First-principles data

| compound | symmetry | theory | result | expt. |
|---|---|---|---|---|
| CuTcBr6 | No. 12 | r2SCAN+rVV10 | valence-band density-of-states effective mass 5.8 m_0; effective density of states in the valence band at 300 K 3.5e+20 cm⁻³; spacing between the uppermost valence band and the next one of like spin 0.00 eV | - |
| Nb2IrB2 | No. 127 | DFT (r2SCAN) | plasma frequency ωp 3.53 eV; RMS Fermi velocity 2.92 ×10⁵ m/s; product of electrical resistivity ρ and carrier mean free path λ 13.0 ×10⁻¹⁶ Ω m²; minimum plasma energy ħω_p 3.49 eV; largest intraband plasma frequency 3.62 eV; product of resistivity and electron mean free path along the most favourable axis 12.1 ×10⁻¹⁶ Ω m² | - |
| Ca3SnTe4 | P4/mmm | r2SCAN+rVV10 | magnetization M 0.00 μB/atom | - |
| Ba6RhAs2Cl3 | No. 12 | r2SCAN+rVV10 | b-axis hole effective mass 5.9 m_0; hole effective mass along a 6.6 m_0; effective mass of holes along c* 16 m_0 | - |
| Ag8SiTe6 | No. 31 | r2SCAN+rVV10 | formation energy per atom -0.09 eV/atom | Ag8SiTe6 (F-43m): formation enthalpy -229.4 kJ/mol (table lists minus the enthalpy) |
| InGeO | No. 166 | DFT (r2SCAN) | formation energy per atom -0.77 eV/atom | - |
| CsRbCdGe | No. 38 | DFT (r2SCAN) | energy above hull (E_hull) 7 meV per atom; cohesive energy (E_coh) 1.79 eV/atom; density ρ 4.22 g cm⁻³ | - |
| CeRhAs | No. 62 | optB86b-vdW | V/N 19.8 Å³/atom | volume 19.92 Å³/atom (diffraction) |